* SrCuAlSe3 [P21/m, no. 11]: r2SCAN electron Frohlich coupling 1.37, electron polaron binding 40 meV, electron polaron mass 0.72 m_e, hole Frohlich coupling 1.97, hole polaron binding 58 meV, hole polaron mass 1.4 m_e
* ZrSi2 [Cmcm]: r2SCAN volume 16.8 Å³/atom [lab value: volume = 16.79 Å³/atom (diffraction)]
* AgAl4 [I4/mmm]: OFR2 theoretical band gap 0.00 eV
* Sc7O2N5 [Immm, no. 71]: r2SCAN shear modulus 159 GPa, Young's modulus 380 GPa
* Ti2AuGa3 [Imm2, no. 44]: r2SCAN (remark: metallic, and in good metals electrons carry most of the heat) bulk over shear modulus 2.04, longitudinal sound speed 5.00 km/s, transverse sound speed 2.72 km/s, mean sound speed 3.04 km/s, Debye temperature 360 K, minimum lattice thermal conductivity 0.92 W/(m K)
* Cs2NpO2(SO4)2 [P21/c, no. 14]: HSE06 theoretical least direct gap 3.45 eV
* orthorhombic YFeO3(100) with a M-LiTa3O8(110) overlayer: r2SCAN+rVV10 work of separation 1.33 J/m², shortest distance across 1.90 Å, interface dipole 1.71 eV
* Rh(111)/1L-MoSe2: r2SCAN+rVV10 unrelaxed work of separation 1.480 J/m², spacing 2.328 Å, work function of the contact 5.179 eV, change of vacuum level on adding the sheet -0.507 eV
* HgAs2 [I4122], (110) surface: r2SCAN+D4 surface energy 0.42 J/m2
* CsSc(HPO4)2 [P21/c, no. 14]: r2SCAN shifted to the HSE06 gap refractive index at 589 nm (at 36° from c) 1.63, refractive index at 589 nm (along b) 1.63, refractive index at 589 nm (at 40° from a) 1.64
* Y2Ir3PdGa4 [P-4m2]: r2SCAN unscreened plasma energy of free electrons 4.22 eV, least unscreened plasma energy over polarisations 3.26 eV, lowest plasmon 14.38 eV, plasmonic quality −ε1/ε2 at 633 nm 0.06, sunlight absorbed by an opaque piece 39 %, daylight through a 10 nm film 25 %
* C11H14O8 [P21, no. 4]: HSE06 theoretical band gap 5.84 eV
* Sr2WTiO6 [C2/m, no. 12], -2.4% [100] uniaxial strain, lateral dimensions fixed: r2SCAN-L density of states within about 0.2 eV of the Fermi level 0.283 states/eV per atom
* rock-salt LuSe [Fm-3m]: r2SCAN formation energy -1.76 eV/atom
* NH4V(NH3)O(PO4) [P21, no. 4], (100) surface, H termination above H and H: r2SCAN+U+rVV10 moment within spheres of topmost atoms (V) 0.71 μB
* La6Ge3TeS2 [C2/m, no. 12]: r2SCAN+rVV10 theoretical band gap with spin-orbit coupling 0.00 eV